First-principles data

Formula & Symmetry & Case & Functional & Volume [Å³/atom] & experimental value \\
\hline
Sr$_2$EuAsCl$_3$ & No. 123 & - & r2SCAN+rVV10 & 31 & - \\
ScTa$_3$Nb$_4$ & No. 123 & - & HSE & 19 & - \\
Ta$_2$O$_3$ & No. 148 & - & r²SCAN & 14 & - \\
LiMgCdInTe4 & I-4 & - & HSE & 34 & - \\
C$_{10}$H$_{12}$N$_2$O$_8$S$_2$ & No. 2 & - & HSE06+D3(BJ) & 10 & volume = 10.53 Å³/atom (diffraction) \\
Cr$_{0.125}$Pb$_{0.875}$S & No. 225 & configurationally random alloy & r2SCAN+rVV10 & 25 & - \\
L21 NbRu$_2$Al & - & uniaxial strain ∥ [001]: -1.6% & SevenNet-0 (machine-learned potential) & 15 & unstrained NbRu2Al (Fm-3m): volume = 14.43 Å³/atom (diffraction) \\
ZrP & No. 225 & - & LDA & 18 & volume = 18.30 Å³/atom (diffraction) \\
BaInGa$_3$ & No. 119 & - & rev-vdW-DF2 & 24 & - \\
Ba2MgS2I2 & I4/mmm & - & PBEsol+D3 & 30 & - \\
AgGe$_3$Te$_4$ & No. 6 & - & r2SCAN+rVV10 & 26 & - \\
MgZn$_2$IrO$_6$ & No. 146 & - & r²SCAN & 10 & - \\